Task: estimate the GGA-PBEsol result for BiCdAg (No. 12).
Answer: wavenumber of the lowest-lying optical phonon at the Brillouin zone centre (negative if imaginary) 33.27 cm⁻¹

Task: estimate the r2SCAN+rVV10 result for a (011)-oriented surface of (C4H4N2)(C2I2) (No. 2).
Answer: E_surf 0.14 J/m2

In the lab, Ta4CaO11 (P6322) shows a band gap of 4.5 eV (optical transmission).
Q: What does QSGW give for calciotantite (Ta4CaO11) (on the r2SCAN structure)?
A: The computed band gap is 6.66 eV.

Task: estimate the GGA-PBEsol result for ThCsS2F (010) (No. 11) (8.4 Å film).
Answer: surface electron affinity χ 2.16 eV